BaZr(BO$_{3}$)$_{2}$ [R-3], 3d core orbital of barium, reference: barium, in space group 229; DFT (r2SCAN); binding energy from the valence band top 778.59 eV; binding energy shift -1.91 eV; initial state part of the shift -4.19 eV; screening part of the shift 2.29 eV
AgFeI$_{4}$ [I-4], selenium incorporated on the iodine sublattice (SeI), with 25% selenium; DFT (PBEsol) (remark: not the ground state); lattice constant a 5.874 Å; lattice constant c 10.91 Å; mean distance from the doped site to its 2 nearest neighbours 2.358 Å; change in volume per atom -14.71 %
K$_{2}$CdPb [Cmcm], free holes; r2SCAN with spin–orbit coupling (remark: The undoped crystal's own electrons and holes change the coefficient by 10 μV/K or more up to 10¹⁸ per cm³ at 300 K, up to 10²⁰ at 600 K and up to 10²⁰ at 900 K, and the second set's often at heavier doping and lower temperature too. Those values, of which some even have their sign reversed, hang on the gap, and on giving electrons and holes the same relaxation time. r2SCAN usually makes a gap too narrow. HSE06 gives these bands a gap of 0.36 eV); Seebeck coefficient at 900 K (doping 1e+18 per cm³) -94 μV/K; Seebeck coefficient at 900 K (doping 1e+19 per cm³) -82 μV/K; Seebeck coefficient at 900 K (doping 1e+20 per cm³) 54 μV/K; Seebeck coefficient at 900 K (doping 1e+21 per cm³) 166 μV/K
CaBe13 [Fm-3c]; DFT (r2SCAN); formation energy -0.10 eV per atom
C6H7BrN2O2 [Fdd2]; r2SCAN+rVV10; volume 10.5 Å³ per atom [experimental value: volume = 11.06 Å³/atom (293 K, diffraction)]
Pd$_{3}$Au$_{2}$Al$_{2}$ [C2/m]; DFT (r2SCAN); interband ε2 (0.5 eV) 64; interband ε2 (0.75 eV) 36; interband ε2 (1 eV) 24; interband ε2 (1.25 eV) 19; interband ε2 (1.5 eV) 15; interband ε2 (2 eV) 12
Nb$_{2}$V$_{4}$Co$_{3}$N$_{3}$ [C2/c]; DFT (r2SCAN); states at the Fermi level 0.67 per eV per atom
SnTa$_{3}$S$_{6}$ [P6$_{3}$/mcm]; r2SCAN with spin–orbit coupling (remark: The undoped crystal's own electrons and holes change the coefficient by 10 μV/K or more up to 10²¹ per cm³ at 300 K, up to 10²¹ at 600 K and up to 10²¹ at 900 K, and the second set's often at heavier doping and lower temperature too. Those values hang on the overlap, and on giving electrons and holes the same relaxation time. r2SCAN can close a real gap. HSE06 gives these bands no gap); undoped Seebeck coefficient with scattering by density of states (300 K) -1 μV/K; undoped Seebeck coefficient with scattering by density of states (600 K) -5 μV/K; undoped Seebeck coefficient with scattering by density of states (900 K) -8 μV/K
film of gallium arsenate (01-12) on rhombohedral alumina(01-12); r2SCAN+rVV10; work of separation 1.90 J/m²; shortest distance across 1.84 Å
Zr$_{4}$Ti$_{2}$In$_{3}$N$_{3}$ [C2/c]; DFT (r2SCAN); states at the Fermi level 0.44 per eV per atom
ScNbO$_{4}$ [Cmmm], [100] axis strained uniaxially by +0.8%; DFT (r2SCAN); mean electron effective mass 0.86 electron masses
nickel monosilicide contact to InGaP$_{2}$(110); DFT (r2SCAN); interface energy 1.13 J/m²
Ni2Rh3Pt4 [C2/m]; DFT (r2SCAN); magnetisation 0.51 T; spin polarisation at Fermi level -15 %
P3121 Te(10-10) on P4mm BaTiO3(210); r2SCAN+rVV10; work of separation 0.55 J/m²; shortest distance across 2.02 Å; interface dipole 1.66 eV
Nb$_{11}$ReAl$_{4}$ [Immm], small pair separation; SOGGA11; density of states within about 0.4 eV of the Fermi level 1.107 states/eV per atom
CoRu [Pmma], T = 300 K; DFT (r2SCAN); frequency below which heat is carried (50%) 150 cm-1; frequency below which heat is carried (90%) 212 cm-1
Ba$_{5}$Zn$_{2}$(BO$_{3}$)$_{4}$F$_{2}$ [C2/c]; DFT (r2SCAN); electronic permittivity 3.02; ionic permittivity 7.46; refractive index 1.74; birefringence 0.040; reflectance below the gap 0.073; electronic polarisability 34.8 Å³ per formula unit
NiRhPt$_{2}$ [Cmmm]; DFT (r2SCAN); reflectance (450 nm) 71 %; reflectance (550 nm) 75 %; reflectance (633 nm) 76 %; reflectance (650 nm) 77 %
ZnBe$_{2}$Se$_{3}$ [Cc]; hybrid DFT (HSE06); calculated band gap 3.53 eV
a-Si-Mg-O-N (cation ratio Si:Mg = 65:35, N/(N+O) = 0.56); r2SCAN+rVV10 (remark: a learned potential made the glass); harmonic heat capacity (100 K) 0.223 J/(g K); harmonic heat capacity (150 K) 0.391 J/(g K); harmonic heat capacity (200 K) 0.537 J/(g K); harmonic heat capacity (250 K) 0.659 J/(g K); harmonic heat capacity (300 K) 0.759 J/(g K); harmonic heat capacity (400 K) 0.904 J/(g K)
BaCu2Ni2F12 [Pn-3], (100) surface; r2SCAN+U; work function 7.54 eV
LaMg$_{3}$Ir [P2$_{1}$/m], 193Ir Mössbauer spectroscopy; DFT (r2SCAN); isomer shift against Ir metal (Ir) 1.62 mm/s
C6H6N2O4Se [Cc], on the lattice of C6H6N2O4S; DFT (LDA); calculated smallest direct gap 2.633 eV
GaCuOS [R-3m]; DFT (PBEsol); density of states within about 0.2 eV of the Fermi level 0.159 states/eV per atom